## KNa2Pu2O7 [Cmcm]
r2SCAN shifted to the HSE06 gap results
n(0): 2.20
high-frequency dielectric constant ε∞: 4.84
589 nm refractive index: 2.51
long-wavelength Δn: 0.224
birefringence value (Δn) at λ = 589 nm: 0.536
direct optical absorption onset E_onset at 1 μm⁻¹: 2.32 eV

## CsTlMoCl6 [P312]
r2SCAN+U+rVV10 results
average net Bader charge per Cs atom: 0.90 e
average net Bader charge per Tl atom: 0.78 e
average net Bader charge per Mo atom: 2.01 e
average net Bader charge per Cl atom: -0.61 e

## CsAu(SeO4)2 [C2/m]
r2SCAN shifted to the HSE06 gap results
direct optical absorption onset E_onset at 1 μm⁻¹: 3.74 eV
computed absorption onset energy minus bandgap: 0.55 eV
direct optical absorption onset E_onset at 10 μm⁻¹: 3.80 eV
direct optical absorption coefficient α at λ = 589 nm: 0.00 per μm
ideal solar cell efficiency η (thickness L = 0.5 μm, direct absorption): 0.5 %

## RbGeSbBr6 [P312]
r2SCAN+rVV10 results
electron density-of-states effective mass: 0.79 m_e
effective density of states in the conduction band at room temperature: 1.8e+19 per cm³
energy separation between the two lowest conduction bands: 0.33 eV
effective mass (holes): 8.7 m_e
valence band DOS mass: 11 m_e
valence band effective density of states Nv at room temperature: 9.3e+20 per cm³

## MgCd2ZnO4 [Imma], Cd vacancy, site 4a at 0 0 0
r2SCAN with HSE06 band edges results
number of singly occupied orbitals in the -1 charge state: 1
number of singly occupied orbitals in the -2 charge state: 0.00

## tellurobismuthite (Bi2Te3), pressurized to 3 GPa
rVV10 results
computed VBM–CBM gap: 0.20 eV
measured: Bi2Te3 (rhombohedral tetradymite, R-3m) at ambient pressure: band gap = 0.15 eV (spectroscopy)

## Cs2TlInI4 [P2/m]
LDA results
lowest q = 0 optical phonon frequency ν_opt (minus sign if imaginary): 10.87 cm-1

## ZnGaAl3 [P21/m]
r2SCAN results
bare conduction-electron plasma energy Ep: 9.82 eV
minimum principal-axis bare plasma energy ħω_p,min: 8.65 eV
position of the lowest plasmon resonance: 14.68 eV
plasmonic quality factor −ε1/ε2 at 633 nm: 3.1
solar energy absorption of an opaque layer: 8 %
luminous transmittance of a 10 nm thick film: 10 %

## Cs2KLaBr6 [P21/c]
r2SCAN+rVV10 results
electron occupation of the 5p subshell per cesium atom: 6.0
occupied Cs 5p band center relative to the valence band maximum: -6.18 eV
electron occupation of the 3p subshell per potassium atom: 6.0
occupied K 3p band center relative to the valence band maximum: -11.36 eV
electron occupation of the 5d subshell per lanthanum atom: 1.6
electron occupation of the 4f subshell per lanthanum atom: 0.2

## alpha-VIr [Cmmm]
r2SCAN results
cell parameter a: 5.756 Å
length of lattice vector b: 6.743 Å
c-axis length: 2.814 Å
measured: a = 5.791, b = 6.756, c = 2.796 Å (diffraction, on the paper's own axes)

## In2SnO4 [P4212]
r2SCAN+rVV10 results
computed minimum direct band gap: 1.39 eV

## V2OF4 [C2/c]
r2SCAN+U shifted to the HSE06 gap results
computed absorption onset energy minus bandgap: 0.03 eV
direct optical absorption onset E_onset at 10 μm⁻¹: 2.93 eV
direct optical absorption coefficient α at λ = 589 nm: 0.00 per μm
ideal solar cell efficiency η (thickness L = 0.5 μm, direct absorption): 5.4 %

## K2Cu2MnCl6 [C2/m]
r2SCAN+U+rVV10 results
net magnetization: 0.00 Bohr magnetons per atom

## Rb2Ca2SbBi [P4mm], uniaxial strain ∥ [100]: +1.5%
PBEsol results
remark: doubtful
static relative permittivity: 12.5

## MnPd2Pb [Fm-3m], (001)-plane biaxial strain: +2.4%, cell clamped out of plane
r2SCAN+SOC results
electronic density of states near the Fermi level (within about 0.2 eV): 0.454 states/eV per atom
maximum atom-resolved spin moment: 4.292 μB
largest orbital moment magnitude on any atom: 0.008 μB

## La4Ga3Si5 [Cm]
r2SCAN+SOC results
electronic density of states near the Fermi level (within about 0.4 eV): 0.414 states/eV per atom

## NiGaS2 [P-4m2]
r2SCAN results
magnetisation μ0M: 0.16 T
spin polarization at the Fermi level: -100 %

## ordered HfSe1.5Te0.5 [P3m1], uniaxial strain ∥ [1-100]: -2.25%
rVV10 results
lowest q = 0 optical phonon frequency ν_opt (minus sign if imaginary): 20.39 cm-1

## Sr2PdAl2 [C2/c]
r2SCAN results
maximum ρλ over the transport axes: 43.5 ×10⁻¹⁶ Ω m²

## Ni5SiSb [P4/mmm]
r2SCAN results
average net Bader charge per Ni atom: -0.17 e
average net Bader charge per Si atom: 0.59 e
average net Bader charge per Sb atom: 0.27 e

## monoclinic B4C(010) grown on chalcopyrite-type CuPN2(101)
r2SCAN+rVV10 with HSE06 band edges results
VBO (B4C relative to CuPN2): -0.10 eV
CBO (B4C relative to CuPN2): 0.39 eV

## In2GaPAs2 [Imm2]
r2SCAN results
lowest q = 0 optical phonon frequency ν_opt (minus sign if imaginary): 56.19 cm-1
mean κ_lat (T = 300 K): 20.04 W m-1 K-1
κl,avg (300 K, no isotope scattering): 20.13 W m-1 K-1

## BaCu2O2 [I41/amd], Fe on Cu's site
r2SCAN with HSE06 band edges results
PL FWHM (300 K, hole capture, initial charge 0): 0.32 eV

## Sr2Bi2Te5 [P-3m1]
r2SCAN+rVV10 results
E above hull: 36 meV atom⁻¹
energy of cohesion: 3.41 eV per atom
crystallographic density Dx: 6.32 g/cm³
formation energy with SOC: -0.970 eV per atom